Calculations on Zr2BeSi (Amm2) with a learned potential, on a structure that the potential relaxed and DFT didn't yield an equilibrium volume V0 from ML force field relaxation only (no DFT relaxation) of 16.80 Å³/atom, a ΔEf with both energy and relaxation from an ML potential instead of DFT of -0.666 eV/atom and an energy relative to competing phases from a machine-learning potential, on a geometry optimized with the potential but not with DFT of 8 meV/atom. Calculations on Y2TcH6 (Fm-3m, #225) with a learned potential, on a structure that the potential relaxed and DFT didn't yield an equilibrium volume V0 from ML force field relaxation only (no DFT relaxation) of 9.74 Å³/atom, a ΔEf with both energy and relaxation from an ML potential instead of DFT of -0.568 eV/atom and an energy relative to competing phases from a machine-learning potential, on a geometry optimized with the potential but not with DFT of 40 meV/atom. With a learned potential, on a structure that the potential relaxed and DFT didn't, we obtain for Cd2SbCl (I-42d) an equilibrium volume V0 from ML force field relaxation only (no DFT relaxation) of 31.51 Å³/atom, a ΔEf with both energy and relaxation from an ML potential instead of DFT of -0.438 eV/atom and an energy relative to competing phases from a machine-learning potential, on a geometry optimized with the potential but not with DFT of 106 meV/atom. Calculations on CeY2O5 (Cm, #8) with a learned potential, on a structure that the potential relaxed and DFT didn't yield an equilibrium volume V0 from ML force field relaxation only (no DFT relaxation) of 14.35 Å³/atom, a ΔEf with both energy and relaxation from an ML potential instead of DFT of -3.838 eV/atom and an energy relative to competing phases from a machine-learning potential, on a geometry optimized with the potential but not with DFT of 88 meV/atom. With a learned potential, on a structure that the potential relaxed and DFT didn't, we obtain for Ti2P3 (R-3m) an equilibrium volume V0 from ML force field relaxation only (no DFT relaxation) of 15.25 Å³/atom, a ΔEf with both energy and relaxation from an ML potential instead of DFT of -0.820 eV/atom and an energy relative to competing phases from a machine-learning potential, on a geometry optimized with the potential but not with DFT of 176 meV/atom. Calculations on ScRuH2 (P4/mmm, #123) with a learned potential, on a structure that the potential relaxed and DFT didn't yield an equilibrium volume V0 from ML force field relaxation only (no DFT relaxation) of 9.63 Å³/atom, a ΔEf with both energy and relaxation from an ML potential instead of DFT of -0.457 eV/atom and an energy relative to competing phases from a machine-learning potential, on a geometry optimized with the potential but not with DFT of 78 meV/atom. Calculations on YInSb2O8 (P-31m, #162) with a learned potential, on a structure that the potential relaxed and DFT didn't yield an equilibrium volume V0 from ML force field relaxation only (no DFT relaxation) of 12.64 Å³/atom, a ΔEf with both energy and relaxation from an ML potential instead of DFT of -2.231 eV/atom and an energy relative to competing phases from a machine-learning potential, on a geometry optimized with the potential but not with DFT of 48 meV/atom. Calculations on Be7C2N2 (P-4m2) with a learned potential, on a structure that the potential relaxed and DFT didn't yield an equilibrium volume V0 from ML force field relaxation only (no DFT relaxation) of 6.76 Å³/atom, a ΔEf with both energy and relaxation from an ML potential instead of DFT of -0.657 eV/atom and an energy relative to competing phases from a machine-learning potential, on a geometry optimized with the potential but not with DFT of 92 meV/atom. With a learned potential, on a structure that the potential relaxed and DFT didn't, we obtain for LiCaNiSi (Cmcm, #63) an equilibrium volume V0 from ML force field relaxation only (no DFT relaxation) of 19.38 Å³/atom, a ΔEf with both energy and relaxation from an ML potential instead of DFT of -0.367 eV/atom and an energy relative to competing phases from a machine-learning potential, on a geometry optimized with the potential but not with DFT of 74 meV/atom. Calculations on Be11Al2C7 (R3m, #160) with a learned potential, on a structure that the potential relaxed and DFT didn't yield an equilibrium volume V0 from ML force field relaxation only (no DFT relaxation) of 7.52 Å³/atom, a ΔEf with both energy and relaxation from an ML potential instead of DFT of -0.292 eV/atom and an energy relative to competing phases from a machine-learning potential, on a geometry optimized with the potential but not with DFT of 45 meV/atom. As measured, As (R-3m) has a volume of 21.33 Å³/atom (78 K, diffraction). As measured, As (yellow) has a formation enthalpy of 14.6 kJ/mol (298 K). With a learned potential, on a structure that the potential relaxed and DFT didn't, we obtain for As (Pm-3m, #221) an equilibrium volume V0 from ML force field relaxation only (no DFT relaxation) of 19.45 Å³/atom, a ΔEf with both energy and relaxation from an ML potential instead of DFT of 0.123 eV/atom and an energy relative to competing phases from a machine-learning potential, on a geometry optimized with the potential but not with DFT of 123 meV/atom. With a learned potential, on a structure that the potential relaxed and DFT didn't, we obtain for Nb2GeTe (Imm2) an equilibrium volume V0 from ML force field relaxation only (no DFT relaxation) of 19.25 Å³/atom, a ΔEf with both energy and relaxation from an ML potential instead of DFT of -0.361 eV/atom and an energy relative to competing phases from a machine-learning potential, on a geometry optimized with the potential but not with DFT of 202 meV/atom. Calculations on Zr3Pb (I4/mmm, #139) with a learned potential, on a structure that the potential relaxed and DFT didn't yield an equilibrium volume V0 from ML force field relaxation only (no DFT relaxation) of 22.54 Å³/atom, a ΔEf with both energy and relaxation from an ML potential instead of DFT of -0.217 eV/atom and an energy relative to competing phases from a machine-learning potential, on a geometry optimized with the potential but not with DFT of 40 meV/atom. With a learned potential, on a structure that the potential relaxed and DFT didn't, we obtain for Li2MgSn2 (I4mm, #107) an equilibrium volume V0 from ML force field relaxation only (no DFT relaxation) of 20.68 Å³/atom, a ΔEf with both energy and relaxation from an ML potential instead of DFT of -0.263 eV/atom and an energy relative to competing phases from a machine-learning potential, on a geometry optimized with the potential but not with DFT of 92 meV/atom. In the lab, Li3PO4 (Pnma) shows a volume of 9.93 Å³/atom (diffraction). In the lab, Li3PO4 (phase not stated) shows a formation enthalpy of -2095.8 kJ/mol (298.15 K). Calculations on Li3PO4 (P-43m, #215) with a learned potential, on a structure that the potential relaxed and DFT didn't yield an equilibrium volume V0 from ML force field relaxation only (no DFT relaxation) of 9.39 Å³/atom, a ΔEf with both energy and relaxation from an ML potential instead of DFT of -2.671 eV/atom and an energy relative to competing phases from a machine-learning potential, on a geometry optimized with the potential but not with DFT of 51 meV/atom. Calculations on K5NiOTe2 (P2_1, #4) with a learned potential, on a structure that the potential relaxed and DFT didn't yield an equilibrium volume V0 from ML force field relaxation only (no DFT relaxation) of 33.25 Å³/atom, a ΔEf with both energy and relaxation from an ML potential instead of DFT of -1.127 eV/atom and an energy relative to competing phases from a machine-learning potential, on a geometry optimized with the potential but not with DFT of 36 meV/atom. Calculations on Os6Ir2B11H (R3m) with a learned potential, on a structure that the potential relaxed and DFT didn't yield an equilibrium volume V0 from ML force field relaxation only (no DFT relaxation) of 9.45 Å³/atom, a ΔEf with both energy and relaxation from an ML potential instead of DFT of -0.149 eV/atom and an energy relative to competing phases from a machine-learning potential, on a geometry optimized with the potential but not with DFT of 34 meV/atom. With a learned potential, on a structure that the potential relaxed and DFT didn't, we obtain for BaLaAlO4 (Cmcm, #63) an equilibrium volume V0 from ML force field relaxation only (no DFT relaxation) of 13.41 Å³/atom, a ΔEf with both energy and relaxation from an ML potential instead of DFT of -3.462 eV/atom and an energy relative to competing phases from a machine-learning potential, on a geometry optimized with the potential but not with DFT of 78 meV/atom. With a learned potential, on a structure that the potential relaxed and DFT didn't, we obtain for LiCoSbO4 (P2_1/m, #11) an equilibrium volume V0 from ML force field relaxation only (no DFT relaxation) of 11.26 Å³/atom, a ΔEf with both energy and relaxation from an ML potential instead of DFT of -1.687 eV/atom and an energy relative to competing phases from a machine-learning potential, on a geometry optimized with the potential but not with DFT of 82 meV/atom. Calculations on Lu5Y2Pd4Ag2 (I4/mmm) with a learned potential, on a structure that the potential relaxed and DFT didn't yield an equilibrium volume V0 from ML force field relaxation only (no DFT relaxation) of 21.55 Å³/atom, a ΔEf with both energy and relaxation from an ML potential instead of DFT of -0.681 eV/atom and an energy relative to competing phases from a machine-learning potential, on a geometry optimized with the potential but not with DFT of 18 meV/atom. With a learned potential, on a structure that the potential relaxed and DFT didn't, we obtain for Mg5Ga3 (Pbam, #55) an equilibrium volume V0 from ML force field relaxation only (no DFT relaxation) of 19.73 Å³/atom, a ΔEf with both energy and relaxation from an ML potential instead of DFT of -0.100 eV/atom and an energy relative to competing phases from a machine-learning potential, on a geometry optimized with the potential but not with DFT of 36 meV/atom. With a learned potential, on a structure that the potential relaxed and DFT didn't, we obtain for TcAl (Pm-3m, #221) an equilibrium volume V0 from ML force field relaxation only (no DFT relaxation) of 13.89 Å³/atom, a ΔEf with both energy and relaxation from an ML potential instead of DFT of -0.229 eV/atom and an energy relative to competing phases from a machine-learning potential, on a geometry optimized with the potential but not with DFT of 205 meV/atom. Calculations on MoGaSi2P5 (P3m1) with a learned potential, on a structure that the potential relaxed and DFT didn't yield an equilibrium volume V0 from ML force field relaxation only (no DFT relaxation) of 18.70 Å³/atom, a ΔEf with both energy and relaxation from an ML potential instead of DFT of -0.281 eV/atom and an energy relative to competing phases from a machine-learning potential, on a geometry optimized with the potential but not with DFT of 98 meV/atom. With a learned potential, on a structure that the potential relaxed and DFT didn't, we obtain for RbLuF4 (Pnma, #62) an equilibrium volume V0 from ML force field relaxation only (no DFT relaxation) of 18.95 Å³/atom, a ΔEf with both energy and relaxation from an ML potential instead of DFT of -3.931 eV/atom and an energy relative to competing phases from a machine-learning potential, on a geometry optimized with the potential but not with DFT of 49 meV/atom.